Calculated properties

We ran r²SCAN+U on Na4FeRhO6 (C2) and found that its distance to the convex hull is 15 meV atom⁻¹, its DOS at the Fermi level is 0.17 per eV per atom, its unrenormalized Sommerfeld coefficient γ_0 is 4.7 mJ/(mol K²) and its ρ is 4.36 g/cm3.
We ran PBEsol+DMFT on oP10-iron tetraboride (FeB4) and found that its linear specific heat coefficient γ is 4.960 mJ/(mol K²). As measured, it has a Sommerfeld coefficient of 10.2 mJ/(mol K²) (from the specific heat).
We ran r²SCAN+rVV10 on amorphous germanium-tellurium-selenium (22 at.% Ge, 46 at.% Te and 32 at.% Se) (remark: a learned potential made the glass) and found that its phonon entropy at 300 K is 5.44 k_B per atom and its zero-point vibrational energy (ZPVE) is 22.9 meV atom⁻¹.
When MoCo2Ga (I4/mmm) is calculated with PBEsol+DMFT, the linear specific heat coefficient γ is 18.748 mJ/(mol K²).